Computed values

[r2SCAN meta-GGA] Ba2Cu3O4F2 in I4/mmm: net magnetization = 0.072 T
[r2SCAN+rVV10] Bi2CuZrS5 in Cmc21: average volume per atom = 21.6 Å³/atom
[HSE06 hybrid DFT] CaAg2Bi2 in P21/m: calculated SOC-corrected band gap = 0.00 eV
[r2SCAN meta-GGA] DyWO4Br in P-1: mean net atomic charge of Dy from Bader analysis = 2.26 e, mean net atomic charge of W from Bader analysis = 3.01 e, mean net atomic charge of O from Bader analysis = -1.14 e, mean net atomic charge of Br from Bader analysis = -0.70 e
[r2SCAN meta-GGA] NiRhPtZn in F-43m: E_coh (SOC) = 4.38 eV per atom
[rev-vdW-DF2] Hf4C2SiGe in P-6m2, (11-20) slab, 8.1 Å film (remark: doubtful: it includes the strain energy of another functional's geometry): specific surface energy = 2.50 J/m2
[GW (G0W0 from r2SCAN)] YPO4 (yttrium(III) phosphate) in P21/c: calculated Eg = 8.97 eV [measured: YPO4 (I41/amd): optical gap = 8.55 eV (powder, 7 K, exciton peak in VUV luminescence excitation spectrum)]
[r2SCAN+U] Mg14ZnMnO16 in P4/mmm: mean net atomic charge of Mg from Bader analysis = 1.74 e, mean net atomic charge of Zn from Bader analysis = 1.30 e, mean net atomic charge of Mn from Bader analysis = 1.46 e, mean net atomic charge of O from Bader analysis = -1.70 e
[r2SCAN meta-GGA] MnAu3 in P4/mmm: DOS at the Fermi level (SOC included) = 0.33 per eV per atom
[HSE06 hybrid DFT] FeSb(PO4)2 in P21/m: maximum absolute local magnetic moment on Fe (atomic-sphere integration) = 3.98 μ_B, maximum absolute local magnetic moment on O (atomic-sphere integration) = 0.11 μ_B
[r2SCAN meta-GGA] Ca3Pt9B2As in P-3m1: DOS at the Fermi level (SOC included) = 0.28 per eV per atom
[r2SCAN meta-GGA] CoRuIr in Imm2: intensity reflection coefficient at 450 nm = 73 %, intensity reflection coefficient at 550 nm = 73 %, intensity reflection coefficient at 633 nm = 72 %, intensity reflection coefficient at 650 nm = 72 %
[DD-RSH-CAM] CaF2 (calcium difluoride) in Pnma, interstitial lithium atom (remark: further charges may be stable): (0/+) CTL above the VBM = 12.07 eV, (0/+) CTL below the CBM = 1.56 eV
[r2SCAN meta-GGA] SrCa2Ni9 in R-3m: Vzz(Sr) = 6.46 ×10²¹ V/m², EFG asymmetry (Sr) = 0.00, Sr NQCC (absolute value) = 47.6 MHz, position of the highest-frequency peak in the strontium NQR spectrum = 7.94 MHz, Vzz(Ca) = 0.29 ×10²¹ V/m², EFG asymmetry (Ca) = 0.00
[r2SCAN meta-GGA] NiRuAl2 in P4/mmm, 99Ru Mössbauer spectrum: isomer shift (IS) at the Ru site relative to Ru metal = -0.39 mm/s, eQV_zz(Ru) = 0.25 mm/s, Vzz(Ru) = 3.25 ×10²¹ V/m², EFG asymmetry (Ru) = 0.00
[PET-OMat-S (machine-learned potential)] Au3AgZn4 in R-3m: minimum optical phonon frequency ω_min at the Γ point (imaginary modes negative) = 31.76 cm^-1
[HSE06 hybrid DFT] NaCoPaO4 in Imma: calculated Eg = 4.42 eV
[G0W0 from r2SCAN (with r2SCAN's spin-orbit coupling added)] Mg2ZnS3 in Cc: calculated G0W0+SOC direct band gap = 4.82 eV, calculated G0W0+SOC direct–fundamental gap difference = 0.00 eV
[r2SCAN meta-GGA] Zr3Ga2/O-terminated diamond(110) interface: energy per unit interface area = -5.19 J/m2
[r2SCAN meta-GGA] SrCrN2 in Cmce: average volume per atom = 14.6 Å³/atom
[r2SCAN+rVV10 shifted to the HSE06 gap] CH3ClN4O4 in P21/c: n∞ = 1.64, electronic part of the relative permittivity (εel) = 2.69, 589 nm refractive index = 1.66, optical birefringence (λ → ∞) = 0.155, birefringence at a wavelength of 589 nm = 0.162, Abbe value = 61
[r2SCAN+rVV10] C20H17NO2 in P1: mh at 6° to the (100) plane normal = 3.8 mₑ, effective mass of holes at 5° to the c-axis = 9.0 mₑ
[r2SCAN meta-GGA] SrCuMn2F8 in Cmmm, on the lattice of SrCuFe2F8 (remark: doubtful): total magnetic moment per atom = 0.75 μ_B/atom
[DFT (PBEsol)] Mg2ZnO3 in P-6m2: average volume per atom = 11.1 Å³/atom
[r2SCAN meta-GGA] LaCoRhGe2 in I-4m2: N(EF) = 0.57 per eV per atom
[r2SCAN meta-GGA] La2Ni5Ga3 in Ibam: colour parameter L* = 81, CIELAB a* (+ red, − green) = 2, b* (CIELAB color) = 6, C* (CIELAB color) = 6
[r2SCAN meta-GGA] BeCdSi2As4 in I-4, (1 1 0) slab, outermost layer As, subsurface BeSi and, on the other side, outermost layer CdSiAs2, subsurface As: surface energy averaged over both terminations = 0.74 J/m2, unoccupied surface-state depth (Ec − Ess) = 0.78 eV, mean surface stress (fxx + fyy)/2 (tension positive) = 0.9 N/m
[r2SCAN meta-GGA] Co2Cu5Ni5 in C2/m, +0.75% biaxial strain in the (001) plane: total magnetic moment per atom = 0.54 μ_B/atom
[r2SCAN meta-GGA] Nb3Al2C in P4132, calcium-on-niobium substitution, 1 in 12: cell length a = 7.156 angstrom, mean distance between the dopant and its 2 nearest neighbours = 2.378 angstrom, relative variation of the volume per atom = 2.583 %
[HSE06 hybrid DFT] Tl3Ge2Cl7 in I4/mmm: calculated minimum direct band gap = 1.70 eV, calculated SOC-corrected band gap = 1.62 eV, calculated direct band gap with SOC = 1.62 eV
[r2SCAN meta-GGA] MgPuO4 in P21/c: heat of formation = -2.77 eV per atom
[r2SCAN meta-GGA] Er3Cu2Ga3 in Cmcm: heat of formation = -0.61 eV per atom